Computed values

- PbSnS2 (Pmc21, no. 26): r²SCAN+rVV10 density of states effective mass of holes 0.66 m₀, effective density of states for holes at T = 300 K 1.4e+19 cm⁻³, splitting of the top two valence bands 0.19 eV
- perovskite CaMnO3 (Pnma, no. 62): r²SCAN+U+rVV10 bulk modulus B 198 GPa; vs experimental value: bulk modulus = 195 GPa (orthorhombic perovskite, 300 K, synchrotron powder XRD in diamond anvil cell)